Crystal & Symmetry & Method & Formation energy from the elements [eV/atom] & experiment \\
\hline
Rb3Sm2YTe6 & C2/m & r²SCAN+rVV10 & -1.67 & - \\
AlMoYC & #15 & r²SCAN & -0.46 & - \\
Au2Y & #139 & r²SCANh & -0.92 & formation enthalpy = -253.8 kJ/mol (high-temperature direct synthesis calorimetry) \\
V6BaK4O18 & #161 & r²SCAN & -2.63 & - \\
Pd5Au2Sb & I4/mmm & r²SCAN & -0.27 & - \\
ScAg2BaSe4 & #23 & r²SCAN+rVV10 & -1.18 & - \\
Cs2RbIrBr6 & Fm-3m & r²SCAN+rVV10 & -1.37 & - \\
HgIn2Se3 & C2/m & r²SCAN+rVV10 & -0.51 & - \\
half-Heusler ZnNaSb & - & HSE & -0.33 & - \\
Ga2InNAs2 & #44 & HSE & -0.14 & - \\
Al6P5As & #115 & SCAN+rVV10 & -0.71 & - \\
MgMnAu2 & P4/mmm & r²SCAN & -0.47 & - \\
TlRbF4 & #57 & r²SCAN & -2.40 & - \\
Sn3AlV4Ta4 & #10 & r²SCAN+D3(BJ) & 0.00 & - \\
double perovskite TaCrCa2O6 & - & r²SCAN+U & -3.20 & - \\
GeTe2O6 & #14 & r²SCAN & -1.34 & - \\